DFT results

We ran GGA-PBEsol on Sc2RuNi (space group P4/mmm) and found that its frequency of the lowest Γ-point optical mode (negative values denote imaginary frequencies) is 142.8 cm⁻¹, its mean linear expansion coefficient α at 300 K is 9.404 10⁻⁶/K, its CTE perpendicular to c at 300 K is 8.427 10⁻⁶/K, its linear expansion coefficient α_∥c at 300 K is 11.36 10⁻⁶/K, its Grüneisen γ(300 K) is 1.548 and its isobaric heat capacity at 300 K is 95.36 J/(mol K).
When ordered LaSb0.5As0.5 (space group R-3m) is calculated with GGA-PBEsol, the frequency of the lowest Γ-point optical mode (negative values denote imaginary frequencies) is 97.68 cm⁻¹, the mean linear expansion coefficient α at 300 K is 9.806 10⁻⁶/K, the Grüneisen γ(300 K) is 1.431, the isobaric heat capacity at 300 K is 49.44 J/(mol K) and the absolute entropy at 298.15 K is 82.98 J/(mol K).
When ZrGeO4 (space group I41/a) (at 5 GPa) is calculated with GGA-PBEsol, the frequency of the lowest Γ-point optical mode (negative values denote imaginary frequencies) is 161.8 cm⁻¹, the mean linear expansion coefficient α at 300 K is 3.736 10⁻⁶/K, the Grüneisen γ(300 K) is 0.942, the isobaric heat capacity at 300 K is 107.22 J/(mol K) and the absolute entropy at 298.15 K is 94.26 J/(mol K).
We ran GGA-PBEsol on Mg2ZrO4 (space group C2/m) and found that its frequency of the lowest Γ-point optical mode (negative values denote imaginary frequencies) is 153.2 cm⁻¹, its mean high-frequency relative permittivity is 3.514, its mean linear expansion coefficient α at 300 K is 7.560 10⁻⁶/K, its Grüneisen γ(300 K) is 1.259, its isobaric heat capacity at 300 K is 132.30 J/(mol K) and its absolute entropy at 298.15 K is 119.49 J/(mol K).
When HfTaB4 (space group P6/mmm) is calculated with GGA-PBEsol, the frequency of the lowest Γ-point optical mode (negative values denote imaginary frequencies) is 146.6 cm⁻¹, the mean linear expansion coefficient α at 300 K is 5.091 10⁻⁶/K, the Grüneisen γ(300 K) is 1.543, the isobaric heat capacity at 300 K is 98.34 J/(mol K) and the absolute entropy at 298.15 K is 87.06 J/(mol K).
When GaAl2P2N (space group Imm2) is calculated with r2SCAN meta-GGA, the frequency of the lowest Γ-point optical mode (negative values denote imaginary frequencies) is 118.6 cm⁻¹, the mean linear expansion coefficient α at 300 K is 4.311 10⁻⁶/K, the Grüneisen γ(300 K) is 0.734, the isobaric heat capacity at 300 K is 119.70 J/(mol K) and the absolute entropy at 298.15 K is 119.10 J/(mol K).
We ran r2SCAN meta-GGA on Sc2BiSbO8 (space group Cmmm) and found that its frequency of the lowest Γ-point optical mode (negative values denote imaginary frequencies) is 111.7 cm⁻¹, its mean linear expansion coefficient α at 300 K is 3.997 10⁻⁶/K, its Grüneisen γ(300 K) is 0.835, its isobaric heat capacity at 300 K is 226.2 J/(mol K) and its absolute entropy at 298.15 K is 210.0 J/(mol K).
When Al3BP2As2 (space group Pmm2) is calculated with PET-OMAD-S (machine-learned potential), the frequency of the lowest Γ-point optical mode (negative values denote imaginary frequencies) is 71.93 cm⁻¹, the mean linear expansion coefficient α at 300 K is 3.910 10⁻⁶/K, the Grüneisen γ(300 K) is 0.567, the isobaric heat capacity at 300 K is 165.52 J/(mol K) and the absolute entropy at 298.15 K is 180.24 J/(mol K).
We ran PET-OMAD-S (machine-learned potential) on RhCoAl2 (space group Fm-3m) and found that its frequency of the lowest Γ-point optical mode (negative values denote imaginary frequencies) is 216.7 cm⁻¹, its mean linear expansion coefficient α at 300 K is 9.655 10⁻⁶/K, its Grüneisen γ(300 K) is 1.814, its isobaric heat capacity at 300 K is 89.16 J/(mol K) and its absolute entropy at 298.15 K is 94.12 J/(mol K).
When SrSiN2 (space group I-42d) is calculated with r2SCAN meta-GGA, the frequency of the lowest Γ-point optical mode (negative values denote imaginary frequencies) is 143.0 cm⁻¹, the mean linear expansion coefficient α at 300 K is 7.485 10⁻⁶/K, the Grüneisen γ(300 K) is 1.444, the isobaric heat capacity at 300 K is 69.28 J/(mol K) and the absolute entropy at 298.15 K is 71.72 J/(mol K).
In experiments on Ag2Se (P212121), the linear thermal expansion coefficient is 35.4 10⁻⁶/K (α, orthorhombic, 298 K), the heat capacity is 81.8 J/(mol K) (298 K) and the standard entropy is 150 J/(mol K) (298.15 K, EMF of solid-state galvanic cells). We ran PET-OMAD-S (machine-learned potential) on naumannite (Ag2Se) and found that its frequency of the lowest Γ-point optical mode (negative values denote imaginary frequencies) is 30.41 cm⁻¹, its mean linear expansion coefficient α at 300 K is 23.59 10⁻⁶/K, its Grüneisen γ(300 K) is 2.405, its isobaric heat capacity at 300 K is 76.86 J/(mol K) and its absolute entropy at 298.15 K is 142.65 J/(mol K).
When WC-type MoP is calculated with r2SCAN meta-GGA, the frequency of the lowest Γ-point optical mode (negative values denote imaginary frequencies) is 396.9 cm⁻¹, the mean linear expansion coefficient α at 300 K is 5.410 10⁻⁶/K, the CTE perpendicular to c at 300 K is 5.719 10⁻⁶/K, the linear expansion coefficient α_∥c at 300 K is 4.791 10⁻⁶/K, the Grüneisen γ(300 K) is 1.494 and the isobaric heat capacity at 300 K is 42.94 J/(mol K).
When ordered SrS0.25Se0.75 (space group P4/mmm) is calculated with PET-OMAD-S (machine-learned potential), the frequency of the lowest Γ-point optical mode (negative values denote imaginary frequencies) is 48.70 cm⁻¹, the mean linear expansion coefficient α at 300 K is 16.31 10⁻⁶/K, the CTE perpendicular to c at 300 K is 16.80 10⁻⁶/K, the linear expansion coefficient α_∥c at 300 K is 15.35 10⁻⁶/K, the Grüneisen γ(300 K) is 1.667 and the isobaric heat capacity at 300 K is 49.46 J/(mol K).
We ran r2SCAN meta-GGA on InGa3Al2Sb6 (space group Pmm2) and found that its frequency of the lowest Γ-point optical mode (negative values denote imaginary frequencies) is 38.63 cm⁻¹, its mean linear expansion coefficient α at 300 K is 5.499 10⁻⁶/K, its Grüneisen γ(300 K) is 0.666, its isobaric heat capacity at 300 K is 282.7 J/(mol K) and its absolute entropy at 298.15 K is 447.4 J/(mol K).
As measured, Mo3Al (Pm-3n) has a linear thermal expansion coefficient of 8 10⁻⁶/K (approximate). We ran GGA-PBEsol on A15 Mo3Al (space group Pm-3n) and found that its frequency of the lowest Γ-point optical mode (negative values denote imaginary frequencies) is 161.8 cm⁻¹, its mean linear expansion coefficient α at 300 K is 5.847 10⁻⁶/K, its Grüneisen γ(300 K) is 1.676, its isobaric heat capacity at 300 K is 91.20 J/(mol K) and its absolute entropy at 298.15 K is 100.48 J/(mol K).
Measurements on NbN (cubic, Fm-3m) find a linear thermal expansion coefficient of 10.1 10⁻⁶/K (293 to 1273 K). Measurements on NbN (fcc, Fm-3m) find a linear thermal expansion coefficient of 10.1 10⁻⁶/K. Measurements on NbN (phase not stated) find a linear thermal expansion coefficient of 10.1 10⁻⁶/K (293 to 543 K) and a heat capacity of 10.3 cal/(mol K) (298 K). We ran PET-OMAD-S (machine-learned potential) on WC-type NbN and found that its frequency of the lowest Γ-point optical mode (negative values denote imaginary frequencies) is 505.5 cm⁻¹, its mean linear expansion coefficient α at 300 K is 5.513 10⁻⁶/K, its CTE perpendicular to c at 300 K is 6.423 10⁻⁶/K, its linear expansion coefficient α_∥c at 300 K is 3.695 10⁻⁶/K, its Grüneisen γ(300 K) is 1.658 and its isobaric heat capacity at 300 K is 37.90 J/(mol K).
We ran PET-OMAD-S (machine-learned potential) on TiTaCu2 (space group Pmmm) and found that its frequency of the lowest Γ-point optical mode (negative values denote imaginary frequencies) is 98.34 cm⁻¹, its mean linear expansion coefficient α at 300 K is 13.24 10⁻⁶/K, its Grüneisen γ(300 K) is 2.109, its isobaric heat capacity at 300 K is 97.32 J/(mol K) and its absolute entropy at 298.15 K is 137.92 J/(mol K).
As measured, Hf3SnO8 (alloy, Pbcn) has a linear thermal expansion coefficient of 4 10⁻⁶/K (303 to 1073 K, approximate mean over 30 to 800 degC). We ran GGA-PBEsol on Hf3SnO8 (space group P-43m) and found that its frequency of the lowest Γ-point optical mode (negative values denote imaginary frequencies) is 115.2 cm⁻¹, its mean linear expansion coefficient α at 300 K is 7.265 10⁻⁶/K, its Grüneisen γ(300 K) is 1.802, its isobaric heat capacity at 300 K is 229.8 J/(mol K) and its absolute entropy at 298.15 K is 233.3 J/(mol K).
We ran PET-OMAD-S (machine-learned potential) on NbW (space group Fd-3m) and found that its frequency of the lowest Γ-point optical mode (negative values denote imaginary frequencies) is 157.1 cm⁻¹, its mean linear expansion coefficient α at 300 K is 5.664 10⁻⁶/K, its Grüneisen γ(300 K) is 1.553, its isobaric heat capacity at 300 K is 47.68 J/(mol K) and its absolute entropy at 298.15 K is 66.54 J/(mol K).
When Al3P2As (space group Imm2) is calculated with PET-OMAD-S (machine-learned potential), the frequency of the lowest Γ-point optical mode (negative values denote imaginary frequencies) is 102.0 cm⁻¹, the mean linear expansion coefficient α at 300 K is 3.054 10⁻⁶/K, the Grüneisen γ(300 K) is 0.429, the isobaric heat capacity at 300 K is 127.44 J/(mol K) and the absolute entropy at 298.15 K is 143.04 J/(mol K).
We ran GGA-PBEsol on GaB2NAs2 (space group P3m1) and found that its frequency of the lowest Γ-point optical mode (negative values denote imaginary frequencies) is 104.1 cm⁻¹, its mean linear expansion coefficient α at 300 K is 4.536 10⁻⁶/K, its CTE perpendicular to c at 300 K is 4.865 10⁻⁶/K, its linear expansion coefficient α_∥c at 300 K is 3.879 10⁻⁶/K, its Grüneisen γ(300 K) is 0.868 and its isobaric heat capacity at 300 K is 105.60 J/(mol K).
Experiment gives MgTe (phase not stated) a standard entropy of 74.5 J/(mol K) (298 K). We ran r2SCAN meta-GGA on MgTe (space group R3m) and found that its frequency of the lowest Γ-point optical mode (negative values denote imaginary frequencies) is 37.69 cm⁻¹, its mean linear expansion coefficient α at 300 K is 6.022 10⁻⁶/K, its Grüneisen γ(300 K) is 0.592, its isobaric heat capacity at 300 K is 47.06 J/(mol K) and its absolute entropy at 298.15 K is 74.86 J/(mol K).
We ran GGA-PBEsol on HfZr3N4 (space group Pmmm) and found that its frequency of the lowest Γ-point optical mode (negative values denote imaginary frequencies) is 126.7 cm⁻¹, its mean linear expansion coefficient α at 300 K is 6.109 10⁻⁶/K, its Grüneisen γ(300 K) is 1.786, its isobaric heat capacity at 300 K is 160.08 J/(mol K) and its absolute entropy at 298.15 K is 157.60 J/(mol K).
We ran r2SCAN meta-GGA on ZrPd2Cd (space group Fm-3m) and found that its frequency of the lowest Γ-point optical mode (negative values denote imaginary frequencies) is 98.38 cm⁻¹, its mean linear expansion coefficient α at 300 K is 12.45 10⁻⁶/K, its Grüneisen γ(300 K) is 2.369, its isobaric heat capacity at 300 K is 101.20 J/(mol K) and its absolute entropy at 298.15 K is 167.60 J/(mol K).
Experimentally, FeS2 (Pnnm) has a heat capacity of 62.39 J/(mol K) (marcasite, 298 K) and a standard entropy of 53.9 J/(mol K) (marcasite, 298 K). Experimentally, FeS2 (cubic, Pa-3) has a linear thermal expansion coefficient of 8.78 10⁻⁶/K (298 K, X-ray camera). Experimentally, FeS2 (pyrite, Pa-3) has a Grüneisen parameter of 1.47. When orthorhombic FeS2 is calculated with GGA-PBEsol, the frequency of the lowest Γ-point optical mode (negative values denote imaginary frequencies) is 209.0 cm⁻¹, the mean linear expansion coefficient α at 300 K is 7.181 10⁻⁶/K, the Grüneisen γ(300 K) is 1.457, the isobaric heat capacity at 300 K is 60.90 J/(mol K) and the absolute entropy at 298.15 K is 50.58 J/(mol K).
Measurements on BeTe (F-43m) find a linear thermal expansion coefficient of 7.66 10⁻⁶/K (300 K, handbook value). When BeTe (space group P42/mnm) is calculated with r2SCAN meta-GGA, the frequency of the lowest Γ-point optical mode (negative values denote imaginary frequencies) is 23.94 cm⁻¹, the mean linear expansion coefficient α at 300 K is 7.026 10⁻⁶/K, the Grüneisen γ(300 K) is 0.786, the isobaric heat capacity at 300 K is 42.04 J/(mol K) and the absolute entropy at 298.15 K is 54.66 J/(mol K).
When SrCa2P2 (space group P-3m1) is calculated with GGA-PBEsol, the frequency of the lowest Γ-point optical mode (negative values denote imaginary frequencies) is 109.1 cm⁻¹, the mean high-frequency relative permittivity is 6.935, the mean linear expansion coefficient α at 300 K is 12.74 10⁻⁶/K, the Grüneisen γ(300 K) is 1.147, the isobaric heat capacity at 300 K is 118.25 J/(mol K) and the absolute entropy at 298.15 K is 163.00 J/(mol K).
We ran PET-OMAD-S (machine-learned potential) on Y2O2Te (space group I4/mmm) and found that its frequency of the lowest Γ-point optical mode (negative values denote imaginary frequencies) is 46.70 cm⁻¹, its mean linear expansion coefficient α at 300 K is 21.82 10⁻⁶/K, its CTE perpendicular to c at 300 K is 2.924 10⁻⁶/K, its linear expansion coefficient α_∥c at 300 K is 59.60 10⁻⁶/K, its Grüneisen γ(300 K) is 2.658 and its isobaric heat capacity at 300 K is 112.35 J/(mol K).
We ran r2SCAN meta-GGA on Sr2AuSb (space group Fm-3m) and found that its frequency of the lowest Γ-point optical mode (negative values denote imaginary frequencies) is 44.66 cm⁻¹, its mean linear expansion coefficient α at 300 K is 20.49 10⁻⁶/K, its Grüneisen γ(300 K) is 1.897, its isobaric heat capacity at 300 K is 101.68 J/(mol K) and its absolute entropy at 298.15 K is 204.60 J/(mol K).
When AgBiSBr2 (space group Cmcm) is calculated with PET-OMAD-S (machine-learned potential), the frequency of the lowest Γ-point optical mode (negative values denote imaginary frequencies) is 34.38 cm⁻¹, the mean linear expansion coefficient α at 300 K is 22.68 10⁻⁶/K, the Grüneisen γ(300 K) is 1.790, the isobaric heat capacity at 300 K is 124.90 J/(mol K) and the absolute entropy at 298.15 K is 225.00 J/(mol K).
When Zr2O (space group P-3m1) is calculated with GGA-PBEsol, the frequency of the lowest Γ-point optical mode (negative values denote imaginary frequencies) is 107.2 cm⁻¹, the mean linear expansion coefficient α at 300 K is 7.449 10⁻⁶/K, the CTE perpendicular to c at 300 K is 5.471 10⁻⁶/K, the linear expansion coefficient α_∥c at 300 K is 11.40 10⁻⁶/K, the Grüneisen γ(300 K) is 1.645 and the isobaric heat capacity at 300 K is 67.92 J/(mol K).
When Sr2CaS3 (space group P-3m1) is calculated with PET-OMAD-S (machine-learned potential), the frequency of the lowest Γ-point optical mode (negative values denote imaginary frequencies) is 90.75 cm⁻¹, the mean linear expansion coefficient α at 300 K is 14.02 10⁻⁶/K, the CTE perpendicular to c at 300 K is 12.96 10⁻⁶/K, the linear expansion coefficient α_∥c at 300 K is 16.16 10⁻⁶/K, the Grüneisen γ(300 K) is 1.483 and the isobaric heat capacity at 300 K is 143.58 J/(mol K).